{"compound": "GaSe₂", "space_group": "No. 1", "system": "at 600 K", "method": "r2SCAN+rVV10", "frequency below which heat is carried (50%) [cm-1]": 39, "frequency below which heat is carried (90%) [cm-1]": 91}
{"compound": "a-SiSe₉", "method": "r2SCAN meta-GGA", "remark": "a learned potential made the glass", "static dielectric constant": 7.201}
{"compound": "AgAsS₃", "space_group": "No. 62", "method": "r2SCAN+rVV10", "mean electron effective mass [m_e]": 1.30}
{"compound": "FeGa₂Se₄", "space_group": "No. 111", "method": "r2SCAN meta-GGA", "elastic constant (C11) [GPa]": 69.4, "elastic constant (C12) [GPa]": 44.5, "elastic constant (C13) [GPa]": 32.5, "elastic constant (C33) [GPa]": 68.8, "elastic constant (C44) [GPa]": 34.3, "elastic constant (C66) [GPa]": 44.1}
{"compound": "SrCrTi(PO4)3", "space_group": "R3c", "method": "r2SCAN+U", "nearest neighbours (P–O) [Å]": 1.51, "nearest neighbours (Ti–O) [Å]": 1.90, "nearest neighbours (Cr–O) [Å]": 1.94, "nearest neighbours (Sr–O) [Å]": 2.53}
{"compound": "TaRu₃", "space_group": "No. 221", "method": "r2SCAN meta-GGA", "formation energy [eV/atom]": -0.2}
{"compound": "SrTeO₄", "space_group": "No. 60", "system": "O self-interstitial", "method": "r2SCAN with HSE06 band edges", "remark": "further charges may be stable", "zero phonon line (electron capture at charge +1) [eV]": 2.48, "relaxation energy (electron capture at charge +1) [eV]": 1.38, "emission peak if radiative (electron capture at charge +1) [eV]": 1.10, "emission width at 300 K (electron capture at charge +1) [eV]": 0.78}
{"compound": "B1 AgBr", "experimental value": "highest zone-centre phonon = 85 cm⁻¹ (25 K, far-infrared reflection)", "method": "DFT (PBEsol)", "remark": "without LO-TO splitting", "highest zone-center phonon frequency [cm-1]": 86}
{"compound": "CdSbO₂F", "space_group": "No. 11", "method": "r2SCAN+rVV10", "energy above hull [meV/atom]": 11, "cohesive energy [eV/atom]": 3.90, "density [g/cm³]": 6.22, "formation energy with spin-orbit coupling [eV/atom]": -1.746}
{"compound": "YGaSn", "space_group": "No. 156", "method": "r2SCAN meta-GGA", "computed band gap [eV]": 0.0}
{"compound": "CsMnI₂Cl", "space_group": "No. 123", "method": "r2SCAN+U+rVV10", "electron density of states mass [m_e]": 0.30, "effective density of conduction states at 300 K [per cm³]": 4e+18, "distance to the next conduction band of its spin [eV]": 0.83, "hole mass [m_e]": 1.0, "hole density of states mass [m_e]": 1.5, "effective density of valence states at 300 K [per cm³]": 4.5e+19}
{"compound": "In₂AlF₉", "space_group": "No. 150", "system": "p-type transport", "method": "HSE06+SOC", "highest power factor over relaxation time (300 K) [×10¹⁰ W/(m K² s)]": 28, "highest power factor over relaxation time (600 K) [×10¹⁰ W/(m K² s)]": 32, "highest power factor over relaxation time (900 K) [×10¹⁰ W/(m K² s)]": 31}
{"compound": "FeC₆Si₂N₆", "space_group": "No. 164", "method": "DFT-LDA", "computed band gap [eV]": 2.8}
{"compound": "Ba₄Bi₃SbO₁₂", "space_group": "No. 12", "system": "p-type transport", "method": "HSE06+SOC", "highest power factor over relaxation time (300 K) [×10¹⁰ W/(m K² s)]": 23, "highest power factor over relaxation time (600 K) [×10¹⁰ W/(m K² s)]": 49, "highest power factor over relaxation time (900 K) [×10¹⁰ W/(m K² s)]": 65}
{"compound": "C₇H₂ClF₃O₂", "space_group": "No. 14", "method": "HSE06 hybrid DFT", "computed least direct gap [eV]": 4.30, "computed band gap with spin-orbit coupling [eV]": 3.94}
{"compound": "RbLi(BH₄)₂", "space_group": "No. 36", "method": "r2SCAN meta-GGA", "computed band gap [eV]": 6.3}
{"compound": "CsS₂IO₈", "space_group": "No. 12", "method": "r2SCAN+SOC", "r2SCAN gap with the coupling [eV]": 3.03}
{"compound": "CaPt₂As₂", "space_group": "No. 129", "method": "r2SCAN meta-GGA", "colour CIELAB (L*)": 74, "colour CIELAB (a*)": 5, "colour CIELAB (b*)": 9, "colour CIELAB (C*)": 10}
{"compound": "Nd₂Mn₂AlGeSi₂", "space_group": "No. 38", "method": "r2SCAN meta-GGA", "shear modulus [GPa]": 64, "Young's modulus [GPa]": 154}
{"compound": "KBa₂Cr₂F₁₁", "space_group": "No. 139", "method": "r2SCAN+U", "quadrupole coupling size (Ba) [MHz]": 20.2, "highest NQR line (Ba) [MHz]": 10.1, "field gradient Vzz (Cr) [×10²¹ V/m²]": 0.66, "field gradient's asymmetry (Cr)": 0.00, "quadrupole coupling size (Cr) [MHz]": 2.39, "highest NQR line (Cr) [MHz]": 1.19}
{"compound": "ScYN2", "space_group": "Pmmn", "system": "on the lattice of ScInN2", "method": "HSE06 hybrid DFT", "computed band gap [eV]": 0.8}
{"compound": "rhombohedral SrNiF₆ (112̄0)/cubic CrN (100) interface", "method": "r2SCAN+rVV10", "work of separation [J/m²]": 2.99, "shortest distance across [Å]": 1.83, "interface dipole [eV]": 3.59}
{"compound": "Cu₂Hg₃Ga₂S₂Cl₆", "space_group": "No. 15", "system": "(0 0 1) slab", "method": "r2SCAN meta-GGA", "surface energy [J/m2]": 0.1}
{"compound": "Ti₂VIn", "space_group": "No. 123", "system": "(1 0 1) slab, terminated by a half layer of V, with Ti beneath", "method": "r2SCAN meta-GGA", "outer atoms move out from slab middle (V) [Å]": -0.15}